Calculated properties

Within r2SCAN meta-GGA, HfZr$_2$Zn$_3$ in I4/mmm, no. 139 (remark: doubtful: the average over energy may be far from the value at the Fermi level itself, and can even change the other way) is found to have an electronic DOS in a window of about ±0.4 eV centered on the Fermi energy of 0.408 states/eV per atom.

Within optPBE-vdW, FeCoNi$_{14}$ in Amm2, no. 38 is found to have an electronic DOS in a window of about ±0.4 eV centered on the Fermi energy of 1.415 states/eV per atom, a degree of spin polarisation around E$_F$ of -60.34 % and a largest local magnetic moment (spin contribution) of 2.670 Bohr magnetons.

Within MS-B86bl, SrPdAu$_4$ in P$\bar{6}$m2, no. 187 is found to have an electronic DOS in a window of about ±0.4 eV centered on the Fermi energy of 0.272 states/eV per atom.

Within r²SCAN+D3(BJ), Li2IrCl6 in R-3 is found to have an electronic DOS in a window of about ±0.4 eV centered on the Fermi energy of 0.487 states/eV per atom, a degree of spin polarisation around E$_F$ of -50.27 % and a largest local magnetic moment (spin contribution) of 0.606 Bohr magnetons.

A neutral La-on-Mg antisite in MgLaCuGa in F$\bar{4}$3m, no. 216 (periodic cell with 32 atoms) was studied in r²SCAN+SOC, where its electronic DOS in a window of about ±0.4 eV centered on the Fermi energy equals 0.445 states/eV per atom.

Within HSE06 hybrid DFT, HfPdAgAl in P-43m is found to have an electronic DOS in a window of about ±0.4 eV centered on the Fermi energy of 0.314 states/eV per atom.

Within DFT-LDA, a substitutional Cd impurity at the In site in In$_2$Se in P6$_3$/mmc, no. 194 (1/16 substitution) is found to have an electronic DOS in a window of about ±0.4 eV centered on the Fermi energy of 0.245 states/eV per atom.

BaYLiAg in I4/mmm, no. 139 was studied in vdW-DF-cx, where its electronic DOS in a window of about ±0.4 eV centered on the Fermi energy equals 0.950 states/eV per atom and its highest Γ-point phonon frequency of the simulation cell equals 319.2 cm⁻¹.

A neutral Ca vacancy (site 2 of 2) in Ca$_2$Au$_2$PSb in P3m1, no. 156 (periodic cell with 24 atoms) was studied in SCAN+rVV10 (remark: doubtful), where its electronic DOS in a window of about ±0.4 eV centered on the Fermi energy equals 0.293 states/eV per atom.

In experiments on Cu4O3 (I41/amd), the ordered moment is 0.46 μB (for Cu, on Cu²⁺, the only magnetic site, by neutron diffraction, on a natural single crystal). Cu4O3 in I41/amd was studied in WC, where its electronic DOS in a window of about ±0.4 eV centered on the Fermi energy equals 0.467 states/eV per atom, its degree of spin polarisation around E$_F$ equals 2.58 % and its largest local magnetic moment (spin contribution) equals 0.206 Bohr magnetons.

Within r2SCAN meta-GGA, a substitutional Ag impurity at the Au site (6-fold site) in Ba$_2$Pt$_5$Au$_5$ in Pmmm, no. 47 (1/10 substitution) is found to have an electronic DOS in a window of about ±0.4 eV centered on the Fermi energy of 0.410 states/eV per atom.

TiRh$_2$Si in Fmmm, no. 69 was studied in OFR2, where its electronic DOS in a window of about ±0.4 eV centered on the Fermi energy equals 0.495 states/eV per atom.

Within HSE06 hybrid DFT, ZrTaSi in P4/nmm, no. 129 is found to have an electronic DOS in a window of about ±0.4 eV centered on the Fermi energy of 0.309 states/eV per atom.

Within DFT (PBEsol), Ru$_6$Co$_4$CuNi in P3m1, no. 156 ((2+2) SL) is found to have an electronic DOS in a window of about ±0.4 eV centered on the Fermi energy of 0.953 states/eV per atom, a degree of spin polarisation around E$_F$ of -25.38 % and a largest local magnetic moment (spin contribution) of 1.757 Bohr magnetons.

A neutral Ni-on-Pt antisite (next to 1 Ge, 4 Ni, 4 Pt and 4 Si) in Pt$_2$Ni$_2$GeSi in P4mm, no. 99 (periodic cell with 24 atoms) was studied in HSE06 hybrid DFT, where its electronic DOS in a window of about ±0.4 eV centered on the Fermi energy equals 0.127 states/eV per atom.

Within DFT-LDA, MnCo3Ga2 in P-3m1 (at 1.5 GPa) is found to have an electronic DOS in a window of about ±0.4 eV centered on the Fermi energy of 0.709 states/eV per atom, a degree of spin polarisation around E$_F$ of 37.08 % and a largest local magnetic moment (spin contribution) of 2.698 Bohr magnetons.

Within optB88-vdW, neutral N in an interstitial position in Sr$_3$PtSn$_3$ in P$\bar{1}$, no. 2 (periodic cell with 28 atoms) is found to have an electronic DOS in a window of about ±0.4 eV centered on the Fermi energy of 0.443 states/eV per atom.

A neutral Ti-on-Al antisite in full-Heusler TiMn$_2$Al (periodic cell with 32 atoms) was studied in DFT (PBEsol), where its electronic DOS in a window of about ±0.4 eV centered on the Fermi energy equals 0.797 states/eV per atom, its degree of spin polarisation around E$_F$ equals -64.07 % and its largest local magnetic moment (spin contribution) equals 1.684 Bohr magnetons.

Within r2SCAN meta-GGA, a substitutional Sc impurity at the Y site in YSi$_2$ in P6/mmm, no. 191 (1/8 substitution) is found to have an electronic DOS in a window of about ±0.4 eV centered on the Fermi energy of 0.508 states/eV per atom.

Within HSE06 hybrid DFT, a substitutional N impurity at the O site (next to 5 Hf and 1 Zr) in Hf$_3$ZrO in P1, no. 1 (1/6 substitution) is found to have an electronic DOS in a window of about ±0.4 eV centered on the Fermi energy of 0.410 states/eV per atom.

Within r²SCAN+SOC, HfSb$_2$ in P4/nmm, no. 129 (remark: doubtful) is found to have an electronic DOS in a window of about ±0.4 eV centered on the Fermi energy of 0.326 states/eV per atom.

Within HSEsol, VCr3 in P4/mmm is found to have an electronic DOS in a window of about ±0.4 eV centered on the Fermi energy of 0.418 states/eV per atom.

Within rev-vdW-DF2, Ga$_6$N$_5$Sb in Pm, no. 6 is found to have an electronic DOS in a window of about ±0.4 eV centered on the Fermi energy of 0.118 states/eV per atom.

Within r²SCAN+rVV10, AlBNAs in P3m1, no. 156 (keeping the AlBNP lattice) is found to have an electronic DOS in a window of about ±0.4 eV centered on the Fermi energy of 0.183 states/eV per atom.